According to PBEsol+DMFT at 600 K with a fixed double counting, paramagnetic, TiGeSb (space group P4/nmm) has a paramagnet's gap by DMFT of 0.0 eV, a mass enhancement by DMFT of 1.14, an electronic heat capacity coefficient γ by DMFT, per formula unit of 3.5 mJ/(mol K²), a largest instantaneous local moment along one axis by DMFT of 1.65 μB and a paramagnet's largest lasting local moment along one axis by DMFT of 0.12 μB.

At the r2SCAN+rVV10 level, Y6Sb5Te (space group C2/m) shows an elastic constant (C46) of 20.2 GPa.

At the r2SCAN+rVV10 shifted to the HSE06 gap level, K4TlCl5 (space group Immm) shows a refractive index at 589 nm (along a) of 1.69, a refractive index at 589 nm (along b) of 1.72 and a refractive index at 589 nm (along c) of 1.69.

According to r2SCAN+rVV10 with HSE06 band edges, an O_P center in Cd2Ge2As3P (space group C2) has a zero phonon line (electron capture at charge 0) of 0.51 eV, a relaxation energy (electron capture at charge 0) of 0.66 eV, a mean phonon energy (electron capture at charge 0) of 7 meV, a lower bound on the Huang Rhys factor (electron capture at charge 0) of 93.2 and a classical barrier to nonradiative capture (electron capture at charge 0) of 0.01 eV.

Experiment gives Re3B (Cmcm) a band gap of 0 eV (a metal, no gap). At the r²SCAN level, Re3B (space group Cmcm) shows a calculated band gap of 0.0 eV.

At the PBEsol level, YLuBi (space group P4/nmm) shows a formation energy of -0.7 eV per atom.

At the PBE0 level, the Si_N–Ti_Si complex in beta-Si3N4 shows a binding energy (positive if they attract) (Si_N(+2) + Ti_Si(0) → Si_N–Ti_Si(+2)) of 1.90 eV, a binding energy (positive if they attract) (Si_N(+1) + Ti_Si(0) → Si_N–Ti_Si(+1)) of 0.38 eV, a binding energy (positive if they attract) (Si_N(+1) + Ti_Si(-1) → Si_N–Ti_Si(0)) of 1.36 eV and a binding energy (positive if they attract) (Si_N(-1) + Ti_Si(-1) → Si_N–Ti_Si(-2)) of -0.22 eV.

At the r²SCAN level, Mg2NiIn8 (space group P4/mmm) (remark: metallic, and in good metals electrons carry most of the heat) shows a bulk over shear modulus of 4.10, a longitudinal sound speed of 3.19 km/s, a transverse sound speed of 1.37 km/s, a mean sound speed of 1.55 km/s, a Debye temperature of 162 K and a minimum lattice thermal conductivity of 0.41 W/(m K).

According to PBEsol, MnP-type PdGe has a magnetic moment of 0.0 μB per atom.

According to TM, ScGa5N6 (space group P3m1) has a volume of 12 Å³ per atom.

At the r²SCAN level, Er2SiO4S (space group Cmce) shows a highest phonon frequency of 1044 cm-1, a highest longitudinal phonon frequency at gamma of 1034 cm-1, a mean phonon frequency of 381 cm-1, a Debye temperature of the mean phonon frequency of 730 K, a widest phonon gap of 285 cm-1 and a zero point energy of 70.8 meV/atom.

According to r²SCAN, Cs2Al2O(PO4)2 (space group P-1) has a formation energy of -2.8 eV per atom.

Experimentally, SiO2 (amorphous) has a mean surface energy of 0.26 J/m² (296 K, total surface energy (enthalpy), heat of solution). At the r²SCAN level, a (001) slab of SiO2 (space group C2/m) shows a surface energy of 0.0 J/m².

According to PBEsol, a Hg_Tl center (site 1 of 2) in CsRbTl2I4 (space group P2/m) (site fraction 1/8) has a substitution energy of 1.6 eV.

According to sX-LDA, MgSnSi2O7 (space group C2) has a calculated smallest direct gap of 5.270 eV and a median energy of the optical transitions of 13.40 eV.

According to r2SCAN+SOC, Ti2MnNiIr2Ga2 (space group P-4m2) has an orbital moments (spins along a, Ni) of 0.021 μB.

At the LDA level, RbLiWO4 (space group I-4) shows an elastic constant C33 of 60.52 GPa, an elastic constant C44 of 3.88 GPa, a Poisson's ratio (Hill average) of 0.341, a longitudinal speed of sound in a polycrystal of 3.169 km/s, a transverse speed of sound in a polycrystal of 1.557 km/s and an elastic Debye temperature of 204.1 K.

According to r²SCAN, VCr2Ir5 (space group Immm) has a plasma frequency of 5.46 eV, a rms Fermi velocity of 4.87 ×10⁵ m/s, a resistivity times mean free path of 9.07 ×10⁻¹⁶ Ω m², a lowest plasma frequency of 5.20 eV, a highest plasma frequency of 5.84 eV and a resistivity times mean free path along best axis of 8.08 ×10⁻¹⁶ Ω m².

In the lab, MoNi3 (Pmmn) shows a volume of 11.90 Å³/atom (diffraction). According to r2SCAN+rVV10, D0a MoNi3 has a volume of 11 Å³ per atom.

According to r²SCAN, K2Lu4TaNbO12 (space group Cm) has a mean distance from Nb to its 5 nearest neighbours of 1.934 Å and a mean distance from Ta to its 5 nearest neighbours of 1.932 Å.

According to r2SCAN+SOC, SrZn2InGa (space group I4mm) (remark: doubtful: it includes the strain energy of another functional's geometry) has a formation energy of -0.4 eV per atom.

In experiments on B6O (R-3m), the bulk modulus is 221 GPa (ceramic, 298 K, with <1% B2O3, extrapolated to zero porosity). According to LDA, B6O (space group R-3m) has a bulk modulus of 244 GPa.

According to r²SCAN, Ba2Zn3Al4Si (space group P-4m2) has an electrons per atom (filled shells, Si 3p) of 3.2 and a band centre from the Fermi level (filled shells, Si 3p) of -3.20 eV.

According to r2SCAN+rVV10, Na3LiNp2Se6 (space group C2/m) has a hole mass (at 3° from c) of 7.9 m_e, a hole mass (along b) of 11 m_e and a hole mass (at 3° from the normal to the bc plane) of 12 m_e.